Rb2TcF6 (P-3m1); DFT (r2SCAN); lattice vibrational entropy at 50 K: 39.6 J/(mol K); lattice vibrational entropy at 100 K: 105.3 J/(mol K); lattice vibrational entropy at 200 K: 207.9 J/(mol K); lattice vibrational entropy at 298 K: 280.8 J/(mol K); lattice vibrational entropy at 600 K: 425.7 J/(mol K); lattice vibrational entropy at 1000 K: 537.3 J/(mol K)
Ag2Sc2ZrS6 (#162); DFT (r2SCAN); lattice vibrational entropy at 50 K: 52 J/(mol K); lattice vibrational entropy at 100 K: 128 J/(mol K); lattice vibrational entropy at 200 K: 263 J/(mol K); lattice vibrational entropy at 298 K: 359 J/(mol K); lattice vibrational entropy at 600 K: 542 J/(mol K); lattice vibrational entropy at 1000 K: 681 J/(mol K)
merenskyite (PdTe2); r2SCAN+rVV10; lattice vibrational entropy at 50 K: 19.2 J/(mol K); lattice vibrational entropy at 100 K: 51.9 J/(mol K); lattice vibrational entropy at 200 K: 96.9 J/(mol K); lattice vibrational entropy at 298 K: 125.4 J/(mol K); lattice vibrational entropy at 600 K: 177.0 J/(mol K); lattice vibrational entropy at 1000 K: 215.1 J/(mol K) [experimental value: standard entropy = 30.25 cal/(mol K) (298 K)]
HgB4O7 (Pmn21); DFT (r2SCAN); lattice vibrational entropy at 50 K: 13 J/(mol K); lattice vibrational entropy at 100 K: 36 J/(mol K); lattice vibrational entropy at 200 K: 86 J/(mol K); lattice vibrational entropy at 298 K: 137 J/(mol K); lattice vibrational entropy at 600 K: 276 J/(mol K); lattice vibrational entropy at 1000 K: 409 J/(mol K)
Mn(NO3)2 (#205); r2SCAN+U; lattice vibrational entropy at 50 K: 20.7 J/(mol K); lattice vibrational entropy at 100 K: 63.0 J/(mol K); lattice vibrational entropy at 200 K: 132.3 J/(mol K); lattice vibrational entropy at 298 K: 183.6 J/(mol K); lattice vibrational entropy at 600 K: 297.0 J/(mol K); lattice vibrational entropy at 1000 K: 397.8 J/(mol K)
BaHfSi3O9 (#188); DFT (r2SCAN); lattice vibrational entropy at 50 K: 22 J/(mol K); lattice vibrational entropy at 100 K: 70 J/(mol K); lattice vibrational entropy at 200 K: 165 J/(mol K); lattice vibrational entropy at 298 K: 248 J/(mol K); lattice vibrational entropy at 600 K: 437 J/(mol K); lattice vibrational entropy at 1000 K: 601 J/(mol K)
CuIrF6 (#2); DFT (r2SCAN); lattice vibrational entropy at 50 K: 16.8 J/(mol K); lattice vibrational entropy at 100 K: 54.4 J/(mol K); lattice vibrational entropy at 200 K: 129.6 J/(mol K); lattice vibrational entropy at 298 K: 189.6 J/(mol K); lattice vibrational entropy at 600 K: 315.2 J/(mol K); lattice vibrational entropy at 1000 K: 413.6 J/(mol K)
CuCrP2Se6 (#5); r2SCAN+rVV10 (remark: At 298 K the displacement of Cu is too large for harmonic theory to hold); lattice vibrational entropy at 50 K: 67 J/(mol K); lattice vibrational entropy at 100 K: 152 J/(mol K); lattice vibrational entropy at 200 K: 279 J/(mol K); lattice vibrational entropy at 298 K: 367 J/(mol K); lattice vibrational entropy at 600 K: 532 J/(mol K); lattice vibrational entropy at 1000 K: 658 J/(mol K)
Sr5Sn2P6 (Pbam); r2SCAN+rVV10; lattice vibrational entropy at 50 K: 48 J/(mol K); lattice vibrational entropy at 100 K: 152 J/(mol K); lattice vibrational entropy at 200 K: 324 J/(mol K); lattice vibrational entropy at 298 K: 441 J/(mol K); lattice vibrational entropy at 600 K: 659 J/(mol K); lattice vibrational entropy at 1000 K: 823 J/(mol K)
ε-Mn4N; DFT (r2SCAN); lattice vibrational entropy at 50 K: 7.0 J/(mol K); lattice vibrational entropy at 100 K: 34.0 J/(mol K); lattice vibrational entropy at 200 K: 87.5 J/(mol K); lattice vibrational entropy at 298 K: 128.0 J/(mol K); lattice vibrational entropy at 600 K: 207.5 J/(mol K); lattice vibrational entropy at 1000 K: 269.5 J/(mol K)
Sr6YFe(BO3)6 (#148); r2SCAN+U; lattice vibrational entropy at 50 K: 38 J/(mol K); lattice vibrational entropy at 100 K: 160 J/(mol K); lattice vibrational entropy at 200 K: 403 J/(mol K); lattice vibrational entropy at 298 K: 598 J/(mol K); lattice vibrational entropy at 600 K: 1034 J/(mol K); lattice vibrational entropy at 1000 K: 1405 J/(mol K)
In5As3Se3 (#25); r2SCAN+rVV10; lattice vibrational entropy at 50 K: 82 J/(mol K); lattice vibrational entropy at 100 K: 187 J/(mol K); lattice vibrational entropy at 200 K: 342 J/(mol K); lattice vibrational entropy at 298 K: 444 J/(mol K); lattice vibrational entropy at 600 K: 631 J/(mol K); lattice vibrational entropy at 1000 K: 770 J/(mol K)
CsNdS2 (P63/mmc); r2SCAN+rVV10; lattice vibrational entropy at 50 K: 23.2 J/(mol K); lattice vibrational entropy at 100 K: 60.0 J/(mol K); lattice vibrational entropy at 200 K: 115.6 J/(mol K); lattice vibrational entropy at 298 K: 152.4 J/(mol K); lattice vibrational entropy at 600 K: 220.4 J/(mol K); lattice vibrational entropy at 1000 K: 270.8 J/(mol K)
anti-bixbyite Mg3P2; DFT (r2SCAN); lattice vibrational entropy at 50 K: 5.5 J/(mol K); lattice vibrational entropy at 100 K: 28.0 J/(mol K); lattice vibrational entropy at 200 K: 80.5 J/(mol K); lattice vibrational entropy at 298 K: 121.5 J/(mol K); lattice vibrational entropy at 600 K: 203.0 J/(mol K); lattice vibrational entropy at 1000 K: 265.5 J/(mol K) [experimental value: standard entropy = 77 J/(mol K) (298 K)]
CuScS2 (C2/m); DFT (r2SCAN); lattice vibrational entropy at 50 K: 9.2 J/(mol K); lattice vibrational entropy at 100 K: 33.6 J/(mol K); lattice vibrational entropy at 200 K: 80.4 J/(mol K); lattice vibrational entropy at 298 K: 114.8 J/(mol K); lattice vibrational entropy at 600 K: 181.2 J/(mol K); lattice vibrational entropy at 1000 K: 231.2 J/(mol K)
LiCo(SO4)F (P-1); r2SCAN+U; lattice vibrational entropy at 50 K: 8.8 J/(mol K); lattice vibrational entropy at 100 K: 34.4 J/(mol K); lattice vibrational entropy at 200 K: 92.0 J/(mol K); lattice vibrational entropy at 298 K: 140.8 J/(mol K); lattice vibrational entropy at 600 K: 252.0 J/(mol K); lattice vibrational entropy at 1000 K: 345.6 J/(mol K)
NaInO2 (#166); DFT (r2SCAN); lattice vibrational entropy at 50 K: 4.4 J/(mol K); lattice vibrational entropy at 100 K: 19.6 J/(mol K); lattice vibrational entropy at 200 K: 55.6 J/(mol K); lattice vibrational entropy at 298 K: 86.4 J/(mol K); lattice vibrational entropy at 600 K: 149.2 J/(mol K); lattice vibrational entropy at 1000 K: 198.8 J/(mol K)
NaBC4O8 (#63); DFT (r2SCAN); lattice vibrational entropy at 50 K: 22 J/(mol K); lattice vibrational entropy at 100 K: 67 J/(mol K); lattice vibrational entropy at 200 K: 147 J/(mol K); lattice vibrational entropy at 298 K: 214 J/(mol K); lattice vibrational entropy at 600 K: 377 J/(mol K); lattice vibrational entropy at 1000 K: 526 J/(mol K)
ZnS (P3m1); DFT (r2SCAN); lattice vibrational entropy at 50 K: 5.8 J/(mol K); lattice vibrational entropy at 100 K: 18.2 J/(mol K); lattice vibrational entropy at 200 K: 41.4 J/(mol K); lattice vibrational entropy at 298 K: 58.4 J/(mol K); lattice vibrational entropy at 600 K: 91.4 J/(mol K); lattice vibrational entropy at 1000 K: 116.4 J/(mol K) [experimental value: ZnS (cubic, F-43m): standard entropy = 57.7 J/(mol K) (298 K)]
Li2ZnCl4 (#62); DFT (r2SCAN); lattice vibrational entropy at 50 K: 25.9 J/(mol K); lattice vibrational entropy at 100 K: 79.1 J/(mol K); lattice vibrational entropy at 200 K: 168.7 J/(mol K); lattice vibrational entropy at 298 K: 231.0 J/(mol K); lattice vibrational entropy at 600 K: 348.6 J/(mol K); lattice vibrational entropy at 1000 K: 436.8 J/(mol K)
TlTbTe2 (R-3m); r2SCAN+rVV10; lattice vibrational entropy at 50 K: 46.8 J/(mol K); lattice vibrational entropy at 100 K: 100.4 J/(mol K); lattice vibrational entropy at 200 K: 164.8 J/(mol K); lattice vibrational entropy at 298 K: 204.0 J/(mol K); lattice vibrational entropy at 600 K: 273.2 J/(mol K); lattice vibrational entropy at 1000 K: 324.0 J/(mol K)
CNGS (Ca3Ga3NbSi2O14); DFT (r2SCAN); lattice vibrational entropy at 50 K: 34 J/(mol K); lattice vibrational entropy at 100 K: 115 J/(mol K); lattice vibrational entropy at 200 K: 288 J/(mol K); lattice vibrational entropy at 298 K: 435 J/(mol K); lattice vibrational entropy at 600 K: 764 J/(mol K); lattice vibrational entropy at 1000 K: 1037 J/(mol K)
Mg4CdS5 (#119); DFT (r2SCAN); lattice vibrational entropy at 50 K: 29 J/(mol K); lattice vibrational entropy at 100 K: 84 J/(mol K); lattice vibrational entropy at 200 K: 192 J/(mol K); lattice vibrational entropy at 298 K: 275 J/(mol K); lattice vibrational entropy at 600 K: 438 J/(mol K); lattice vibrational entropy at 1000 K: 563 J/(mol K)
FeSi-type PtAl; DFT (r2SCAN); lattice vibrational entropy at 50 K: 6.6 J/(mol K); lattice vibrational entropy at 100 K: 20.6 J/(mol K); lattice vibrational entropy at 200 K: 44.8 J/(mol K); lattice vibrational entropy at 298 K: 62.0 J/(mol K); lattice vibrational entropy at 600 K: 95.2 J/(mol K); lattice vibrational entropy at 1000 K: 120.2 J/(mol K)
CdO (#156); DFT (r2SCAN); lattice vibrational entropy at 50 K: 9.8 J/(mol K); lattice vibrational entropy at 100 K: 22.6 J/(mol K); lattice vibrational entropy at 200 K: 43.0 J/(mol K); lattice vibrational entropy at 298 K: 59.0 J/(mol K); lattice vibrational entropy at 600 K: 90.8 J/(mol K); lattice vibrational entropy at 1000 K: 115.6 J/(mol K) [experimental value: CdO (Fm-3m): standard entropy = 54.8 J/(mol K) (298.15 K, evaluated compilation)]
anti-CdI2-type Ti2O (#164); DFT (r2SCAN); lattice vibrational entropy at 50 K: 1.2 J/(mol K); lattice vibrational entropy at 100 K: 9.0 J/(mol K); lattice vibrational entropy at 200 K: 33.9 J/(mol K); lattice vibrational entropy at 298 K: 56.4 J/(mol K); lattice vibrational entropy at 600 K: 103.2 J/(mol K); lattice vibrational entropy at 1000 K: 140.4 J/(mol K)
alpha-Cu(NO3)2; DFT (r2SCAN); lattice vibrational entropy at 50 K: 21.6 J/(mol K); lattice vibrational entropy at 100 K: 60.3 J/(mol K); lattice vibrational entropy at 200 K: 126.0 J/(mol K); lattice vibrational entropy at 298 K: 175.5 J/(mol K); lattice vibrational entropy at 600 K: 288.9 J/(mol K); lattice vibrational entropy at 1000 K: 388.8 J/(mol K)
K3NaMo2O8 (#15); DFT (r2SCAN); lattice vibrational entropy at 50 K: 53 J/(mol K); lattice vibrational entropy at 100 K: 146 J/(mol K); lattice vibrational entropy at 200 K: 293 J/(mol K); lattice vibrational entropy at 298 K: 398 J/(mol K); lattice vibrational entropy at 600 K: 609 J/(mol K); lattice vibrational entropy at 1000 K: 780 J/(mol K)
BiCu3O2(SeO3)2I (Pmmn); r2SCAN+rVV10; lattice vibrational entropy at 50 K: 46 J/(mol K); lattice vibrational entropy at 100 K: 129 J/(mol K); lattice vibrational entropy at 200 K: 270 J/(mol K); lattice vibrational entropy at 298 K: 380 J/(mol K); lattice vibrational entropy at 600 K: 609 J/(mol K); lattice vibrational entropy at 1000 K: 792 J/(mol K)
ZnCr2Te4 (#227); r2SCAN+rVV10; lattice vibrational entropy at 50 K: 32.9 J/(mol K); lattice vibrational entropy at 100 K: 96.6 J/(mol K); lattice vibrational entropy at 200 K: 194.6 J/(mol K); lattice vibrational entropy at 298 K: 259.0 J/(mol K); lattice vibrational entropy at 600 K: 378.0 J/(mol K); lattice vibrational entropy at 1000 K: 466.9 J/(mol K)
Tl4HgI6 (#128); r2SCAN+rVV10; lattice vibrational entropy at 50 K: 224 J/(mol K); lattice vibrational entropy at 100 K: 392 J/(mol K); lattice vibrational entropy at 200 K: 575 J/(mol K); lattice vibrational entropy at 298 K: 683 J/(mol K); lattice vibrational entropy at 600 K: 874 J/(mol K); lattice vibrational entropy at 1000 K: 1014 J/(mol K)
InO(OH) (#31); DFT (r2SCAN); lattice vibrational entropy at 50 K: 3.6 J/(mol K); lattice vibrational entropy at 100 K: 14.8 J/(mol K); lattice vibrational entropy at 200 K: 40.0 J/(mol K); lattice vibrational entropy at 298 K: 62.0 J/(mol K); lattice vibrational entropy at 600 K: 112.0 J/(mol K); lattice vibrational entropy at 1000 K: 155.2 J/(mol K)